orthorhombic V12Fe3Ni (Pmmm, orthorhombic)
functional: r²SCAN
mean Bader charge on vanadium atoms: 0.49 e
mean Bader charge on iron atoms: -1.47 e
mean Bader charge on nickel atoms: -1.54 e

chalcopyrite CuAlSe2, -1.5% biaxial strain in the (100) plane
functional: HSE06
theoretical lowest direct band-gap energy E_dir: 2.351 eV
hole effective mass m_h* harmonically averaged over directions: 0.471 m_e
energy difference ΔE with respect to the unstrained lattice: 2.890 meV/atom
mean in-plane stress (negative in compression): -1.299 GPa
measured: unstrained CuAlSe2 (I-42d): band gap = 2.65 eV

MgCrO4·5H2O (P-1)
functional: r2SCAN+rVV10
EFG V_zz (Cr): -0.79 ×10²¹ V/m²
EFG asymmetry (Cr): 0.65
size of the Cr NMR quadrupolar coupling C_Q: 2.85 MHz
highest pure quadrupole resonance frequency of chromium: 1.52 MHz

tetragonal RbNaHgSnTe4 (I-4, tetragonal)
functional: HSE06
theoretical E_g: 1.49 eV